{"compound": "GaNaO6Si2 clinopyroxene", "system": "at 600 K", "method": "r2SCAN meta-GGA", "frequency at 50% cumulative lattice thermal conductivity for 100 nm grains [cm⁻¹]": 104, "frequency at 90% cumulative lattice thermal conductivity for 100 nm grains [cm⁻¹]": 540}
{"compound": "C15H14Cl2N2O2", "space_group": "P-1, No. 2", "method": "r²SCAN+rVV10", "electron density-of-states effective mass [mₑ]": 2.7, "Nc at 300 K [cm⁻³]": 1.1e+20, "energy separation to the next conduction band [eV]": 0.13, "mh [mₑ]": 9.2, "mh* (DOS) [mₑ]": 9.0, "valence-band effective DOS at 300 K [cm⁻³]": 6.8e+20}
{"compound": "GaNiPd2", "space_group": "P4/mmm, No. 123", "method": "r2SCAN meta-GGA", "lowest optical-branch frequency at the BZ center (negative for an imaginary mode) [cm⁻¹]": 104.4}
{"compound": "Fe6BSi2", "space_group": "P-62m", "method": "WC", "density of states N(E) averaged over approximately EF ± 0.2 eV [states/eV per atom]": 0.625, "near-EF spin polarization [%]": -36.97, "largest local magnetic moment (spin contribution) [μB]": 2.131}
{"compound": "SSc2Te2", "space_group": "Cm, No. 8", "method": "r2SCAN meta-GGA", "remark": "doubtful: the gap is so narrow that the bands may be inverted", "electron effective mass m* [mₑ]": 0.60}
{"compound": "Bi2Cl2STe", "space_group": "P3m1, No. 156", "system": "+2% uniaxial strain along [0001]", "method": "HSE06+D3", "calculated Eg [eV]": 1.6}
{"compound": "AlCr2O6Y", "space_group": "R3, No. 146", "system": "R3 order with 62% unlike pairs", "method": "HSEsol", "remark": "not the ground state", "largest local magnetic moment (spin contribution) [μB]": 2.615}
{"compound": "MoNbS5Zr", "space_group": "Cmc2_1, No. 36", "method": "r²SCAN+rVV10", "enthalpy of formation [eV atom⁻¹]": -1.3}
{"compound": "Cu0.254Au0.746", "space_group": "Fm-3m", "system": "random alloy", "method": "r2SCAN meta-GGA", "average NN distance d(Cu–Cu) [Å]": 2.81, "average Cu–Au nearest-neighbor distance [Å]": 2.79, "average NN distance d(Au–Au) [Å]": 2.88}
{"compound": "Al4BaLa4Li10O20Si", "space_group": "I-42m, No. 121", "method": "an estimate of Ce³⁺'s light (PBEsol ΔSCF and a learned potential's force constants, scaled to measurement)", "estimated Ce³⁺ 5d→4f emission energy [eV]": 3.13}
{"compound": "zinc blende Ge0.5Si0.5", "system": "Cr_Si, in the growth that favours it most", "method": "r²SCAN with HSE06 band edges", "remark": "further charges may be stable", "E_f(q = 0, EF = E_VBM) [eV]": 2.72, "E_f(q = -1, EF = E_VBM) [eV]": 3.41, "E_f(q = -2, EF = E_VBM) [eV]": 4.72}
{"compound": "ordered Ba0.8Ca0.2H2", "space_group": "R-3m, No. 166", "method": "r²SCAN shifted to the HSE06 gap", "calculated excess of the optical onset over the energy gap [eV]": 1.51, "lowest photon energy with direct absorption coefficient α_dir ≥ 10 μm⁻¹ [eV]": 4.16, "absorption coefficient at 589 nm from direct transitions [per μm]": 0.00, "ideal solar cell efficiency for a 0.5 μm thick absorber with direct absorption only [%]": 1.4}
{"compound": "InLa5Y2", "space_group": "Fmm2, No. 42", "method": "r2SCAN meta-GGA", "electronic density of states at the Fermi level N(EF) [per eV per atom]": 1.44}
{"compound": "triamminetrichlororhodium(III)", "space_group": "P2_1/m, No. 11", "method": "r²SCAN+rVV10", "electron density-of-states effective mass [mₑ]": 6.2, "Nc at 300 K [cm⁻³]": 3.9e+20, "energy separation to the next conduction band [eV]": 0.00, "mh [mₑ]": 5.0, "mh* (DOS) [mₑ]": 6.1, "valence-band effective DOS at 300 K [cm⁻³]": 3.8e+20}
{"compound": "ordered ZnSe0.75S0.25", "space_group": "R3m, No. 160", "system": "V_S", "method": "DD-RSH-CAM", "E(+2/0) - E_VBM [eV]": 1.72, "E_CBM - E(+2/0) [eV]": 1.37, "E(0/-2) - E_VBM [eV]": 2.85, "E_CBM - E(0/-2) [eV]": 0.24}
{"compound": "MgCdHgCuO4", "space_group": "Cm", "method": "PET-OMat-S (machine-learned potential)", "lowest optical-branch frequency at the BZ center (negative for an imaginary mode) [cm⁻¹]": 49.29}